{"formula": "Pd₃Cu₂", "sg": "R3̄m", "xc": "MACE-MPA-0 (machine-learned potential)", "remark": "without LO-TO splitting", "highest optical phonon frequency at Γ [cm⁻¹]": 231}
{"formula": "CuZn2F8", "sg": "C2/m", "xc": "r2SCAN", "remark": "without LO-TO splitting", "highest optical phonon frequency at Γ [cm⁻¹]": 547}
{"formula": "Au₂In₂BiSb", "sg": "P4̄m2", "xc": "HSE06", "remark": "without LO-TO splitting", "highest optical phonon frequency at Γ [cm⁻¹]": 132}
{"formula": "SrFe₂O(BO₃)₂", "sg": "R32", "xc": "r²SCAN+U", "remark": "without LO-TO splitting", "highest optical phonon frequency at Γ [cm⁻¹]": 1239}
{"formula": "C11b Ti₂Pd", "xc": "LDA", "remark": "without LO-TO splitting", "highest optical phonon frequency at Γ [cm⁻¹]": 324}
{"formula": "AlMo4S8", "sg": "F-43m", "xc": "r2SCAN", "remark": "without LO-TO splitting", "highest optical phonon frequency at Γ [cm⁻¹]": 469}
{"formula": "CsKTe", "sg": "F4̄3m", "xc": "PBEsol", "remark": "without LO-TO splitting", "highest optical phonon frequency at Γ [cm⁻¹]": 85}
{"formula": "TiVGe", "sg": "P4/nmm", "xc": "PBEsol", "remark": "without LO-TO splitting", "highest optical phonon frequency at Γ [cm⁻¹]": 324}
{"formula": "Ra₂SrHf₂O₇", "sg": "I4/mmm", "xc": "r2SCAN", "remark": "without LO-TO splitting", "highest optical phonon frequency at Γ [cm⁻¹]": 745}
{"formula": "ilmenite-type zinc metasilicate", "case": "-2.25% uniaxial strain along [1-100], other dimensions held", "xc": "r2SCAN", "remark": "without LO-TO splitting", "highest optical phonon frequency at Γ [cm⁻¹]": 820}
{"formula": "dizirconium carbide", "sg": "P3̄1m", "xc": "r2SCAN", "remark": "without LO-TO splitting", "highest optical phonon frequency at Γ [cm⁻¹]": 531}
{"formula": "YAgSn2S4", "sg": "P2/m", "xc": "r2SCAN", "remark": "has imaginary modes; without LO-TO splitting", "highest optical phonon frequency at Γ [cm⁻¹]": 281}
{"formula": "lead telluride", "sg": "P6₃/mmc", "xc": "GAM", "remark": "without LO-TO splitting", "highest optical phonon frequency at Γ [cm⁻¹]": 95, "experiment": "PbTe (rocksalt, Fm-3m): highest zone-centre phonon 31.46 cm⁻¹ (296 K, inelastic neutron scattering)"}
{"formula": "Ga₂Al₃As₅", "sg": "Cm", "case": "-1.6% uniaxial strain along [100]", "xc": "PBEsol", "remark": "without LO-TO splitting", "highest optical phonon frequency at Γ [cm⁻¹]": 368}
{"formula": "RuCo₄NiAl₂", "sg": "R3̄m", "xc": "PET-OMat-S (machine-learned potential)", "remark": "without LO-TO splitting", "highest optical phonon frequency at Γ [cm⁻¹]": 328}
{"formula": "sulfur dichloride", "sg": "P2₁2₁2₁", "xc": "r²SCAN+rVV10", "remark": "without LO-TO splitting", "highest optical phonon frequency at Γ [cm⁻¹]": 513}
{"formula": "Sr2YAgSe4", "sg": "P2/m", "xc": "r2SCAN", "remark": "without LO-TO splitting", "highest optical phonon frequency at Γ [cm⁻¹]": 195}
{"formula": "LaAg2Ga2", "sg": "I4/mmm", "xc": "rev-vdW-DF2", "remark": "without LO-TO splitting", "highest optical phonon frequency at Γ [cm⁻¹]": 237}
{"formula": "Mn₂InB₂", "sg": "Cmmm", "xc": "r2SCAN", "remark": "without LO-TO splitting", "highest optical phonon frequency at Γ [cm⁻¹]": 926}
{"formula": "MgNiO₂", "sg": "I4₁/amd", "case": "+2% biaxial strain in the (001) plane", "xc": "r2SCAN", "remark": "not the ground state; without LO-TO splitting", "highest optical phonon frequency at Γ [cm⁻¹]": 529}
{"formula": "Cu₂ZnZrSe₄", "sg": "I4̄2m", "xc": "MACE-MPA-0 (machine-learned potential)", "remark": "without LO-TO splitting", "highest optical phonon frequency at Γ [cm⁻¹]": 239}
{"formula": "Ni2Cu5", "sg": "R-3m", "xc": "PET-OMat-S (machine-learned potential)", "remark": "without LO-TO splitting", "highest optical phonon frequency at Γ [cm⁻¹]": 278}
{"formula": "Ga₅NP₄", "sg": "Imm2", "xc": "GFN1-xTB (tight binding)", "remark": "without LO-TO splitting", "highest optical phonon frequency at Γ [cm⁻¹]": 400}
{"formula": "Co2NiSi3P6", "sg": "C2", "case": "+1.2% biaxial strain in the (010) plane", "xc": "SevenNet-0 (machine-learned potential)", "remark": "doubtful: it relaxed to a cell whose proportions differ from the given one's by over 8%; without LO-TO splitting", "highest optical phonon frequency at Γ [cm⁻¹]": 453}
{"formula": "MnAu₉Ni₂", "sg": "P4/mmm", "xc": "PET-OMat-S (machine-learned potential)", "remark": "without LO-TO splitting", "highest optical phonon frequency at Γ [cm⁻¹]": 158}
{"formula": "RbAg₂AuS₂", "sg": "C2/m", "case": "-1.6% biaxial strain in the (010) plane", "xc": "r2SCAN", "remark": "without LO-TO splitting", "highest optical phonon frequency at Γ [cm⁻¹]": 348}
{"formula": "sodium hexachlorohafnate", "sg": "R3̄", "xc": "r²SCAN+rVV10", "remark": "without LO-TO splitting", "highest optical phonon frequency at Γ [cm⁻¹]": 325}
{"formula": "Ba₂Sc₂O₅", "sg": "Ima2", "xc": "PBE0", "remark": "without LO-TO splitting", "highest optical phonon frequency at Γ [cm⁻¹]": 722}
{"formula": "Ba₃GeO₄", "sg": "Pmn2₁", "xc": "r2SCAN", "remark": "has imaginary modes; without LO-TO splitting", "highest optical phonon frequency at Γ [cm⁻¹]": 635}
{"formula": "Mn2TiS4", "sg": "Imma", "xc": "r2SCAN", "remark": "without LO-TO splitting", "highest optical phonon frequency at Γ [cm⁻¹]": 363}
{"formula": "BiIrS", "sg": "P213", "xc": "r2SCAN", "remark": "without LO-TO splitting", "highest optical phonon frequency at Γ [cm⁻¹]": 329, "experiment": "highest zone-centre phonon 328.8 cm⁻¹ (single crystal, 295 K, Raman)"}
{"formula": "Sn5S2Se2Te", "sg": "R3m", "case": "-2.4% biaxial strain in the (10-10) plane", "xc": "PBEsol", "remark": "without LO-TO splitting", "highest optical phonon frequency at Γ [cm⁻¹]": 218}